FrZnCrF6 (Imma, No. 74) / r2SCAN+U / Vzz at the Fr nucleus: -2.26 ×10²¹ V/m² / asymmetry parameter of the electric field gradient at Fr: 0.98 / Vzz at the Zn nucleus: -3.67 ×10²¹ V/m² / asymmetry parameter of the electric field gradient at Zn: 0.05 / size of the Zn NMR quadrupolar coupling CQ: 10.8 MHz / highest-frequency Zn NQR line: 3.25 MHz
LiPbLaSe3 (P21/m) / r2SCAN+rVV10 / Vzz at the Li nucleus: 0.042 ×10²¹ V/m² / asymmetry parameter of the electric field gradient at Li: 0.67 / size of the Li NMR quadrupolar coupling CQ: 0.041 MHz / highest-frequency Li NQR line: 0.022 MHz / Vzz at the Pb nucleus: -11.4 ×10²¹ V/m² / asymmetry parameter of the electric field gradient at Pb: 0.02
CaTiO3 (P4mm, No. 99) / r²SCAN / Vzz at the Ca nucleus: 1.19 ×10²¹ V/m² / asymmetry parameter of the electric field gradient at Ca: 0.00 / size of the Ca NMR quadrupolar coupling CQ: 1.17 MHz / highest-frequency Ca NQR line: 0.251 MHz / Vzz at the Ti nucleus: 2.14 ×10²¹ V/m² / asymmetry parameter of the electric field gradient at Ti: 0.00; vs observed: CaTiO3 (Pnma): field gradient asymmetry 0.75 (for Ca, by solid-state nuclear magnetic resonance, on a powder), quadrupole coupling 2.09 MHz (for Ca, for ⁴³Ca, by solid-state nuclear magnetic resonance, on a powder)
Y3Mg3IrCuAu (P-6) / r²SCAN / Vzz at the Y nucleus: 4.76 ×10²¹ V/m² / asymmetry parameter of the electric field gradient at Y: 0.55 / Vzz at the Mg nucleus: -0.51 ×10²¹ V/m² / asymmetry parameter of the electric field gradient at Mg: 0.10 / size of the Mg NMR quadrupolar coupling CQ: 2.46 MHz / highest-frequency Mg NQR line: 0.736 MHz
Sr2YUO6 (P21/c, No. 14) / r2SCAN+U / Vzz at the Sr nucleus: -5.38 ×10²¹ V/m² / asymmetry parameter of the electric field gradient at Sr: 0.21 / size of the Sr NMR quadrupolar coupling CQ: 39.7 MHz / highest-frequency Sr NQR line: 6.60 MHz / Vzz at the Y nucleus: 2.11 ×10²¹ V/m² / asymmetry parameter of the electric field gradient at Y: 0.31
NaCdMnCl5 (C2/c, No. 15) / r2SCAN+U+rVV10 / Vzz at the Na nucleus: 0.99 ×10²¹ V/m² / asymmetry parameter of the electric field gradient at Na: 0.59 / size of the Na NMR quadrupolar coupling CQ: 2.48 MHz / highest-frequency Na NQR line: 1.31 MHz / Vzz at the Cd nucleus: -5.31 ×10²¹ V/m² / asymmetry parameter of the electric field gradient at Cd: 0.75
KCdSb (Pnma, No. 62) / r2SCAN+rVV10 / Vzz at the Sb nucleus: -10.5 ×10²¹ V/m² / asymmetry parameter of the electric field gradient at Sb: 0.36 / size of the Sb NMR quadrupolar coupling CQ: 138 MHz / highest-frequency Sb NQR line: 40.3 MHz
KTaCl6 (C2/c, No. 15) / r2SCAN+rVV10 / Vzz at the K nucleus: 0.116 ×10²¹ V/m² / asymmetry parameter of the electric field gradient at K: 0.70 / size of the K NMR quadrupolar coupling CQ: 0.170 MHz / highest-frequency K NQR line: 0.092 MHz / Vzz at the Ta nucleus: 0.40 ×10²¹ V/m² / asymmetry parameter of the electric field gradient at Ta: 0.87
Pd2AuTe4 (C2/m, No. 12) / r2SCAN+rVV10 / Vzz at the Pd nucleus: 1.07 ×10²¹ V/m² / size of the Pd NMR quadrupolar coupling CQ: 17.1 MHz / highest-frequency Pd NQR line: 5.10 MHz
CuTiTeO6 (C2/c, No. 15) / r2SCAN+U / Vzz at the Cu nucleus: -20.0 ×10²¹ V/m² / asymmetry parameter of the electric field gradient at Cu: 0.37 / size of the Cu NMR quadrupolar coupling CQ: 106 MHz / highest-frequency Cu NQR line: 54.4 MHz / Vzz at the Ti nucleus: -6.75 ×10²¹ V/m² / asymmetry parameter of the electric field gradient at Ti: 0.68
CsTl2Bi (Pmmn, No. 59) / r2SCAN+rVV10 / Vzz at the Bi nucleus: -19.6 ×10²¹ V/m² / asymmetry parameter of the electric field gradient at Bi: 0.47 / size of the Bi NMR quadrupolar coupling CQ: 200 MHz / highest-frequency Bi NQR line: 32.7 MHz
Rb2PbMgBr6 (P21/c) / r2SCAN+rVV10 / Vzz at the Mg nucleus: 0.132 ×10²¹ V/m² / asymmetry parameter of the electric field gradient at Mg: 0.82 / size of the Mg NMR quadrupolar coupling CQ: 0.637 MHz / highest-frequency Mg NQR line: 0.173 MHz
Y6Ag5Sn (Immm, No. 71) / r²SCAN / Vzz at the Sn nucleus: 2.09 ×10²¹ V/m² / asymmetry parameter of the electric field gradient at Sn: 0.02
C10H10Cl4N4Zn (C2/c, No. 15) / r2SCAN+rVV10 / Vzz at the Zn nucleus: -3.72 ×10²¹ V/m² / asymmetry parameter of the electric field gradient at Zn: 0.11 / size of the Zn NMR quadrupolar coupling CQ: 11.0 MHz / highest-frequency Zn NQR line: 3.29 MHz
Sc2Ir5Sn (Pbam, No. 55) / r²SCAN / Vzz at the Sc nucleus: -1.05 ×10²¹ V/m² / asymmetry parameter of the electric field gradient at Sc: 0.11 / size of the Sc NMR quadrupolar coupling CQ: 5.57 MHz / highest-frequency Sc NQR line: 1.19 MHz / Vzz at the Sn nucleus: -6.76 ×10²¹ V/m² / asymmetry parameter of the electric field gradient at Sn: 0.23
TaVI6 (P-31m, No. 162) / r2SCAN+U+rVV10 / Vzz at the Ta nucleus: -25.0 ×10²¹ V/m² / asymmetry parameter of the electric field gradient at Ta: 0.00 / size of the Ta NMR quadrupolar coupling CQ: 1917 MHz / highest-frequency Ta NQR line: 411 MHz / Vzz at the V nucleus: -0.59 ×10²¹ V/m² / asymmetry parameter of the electric field gradient at V: 0.00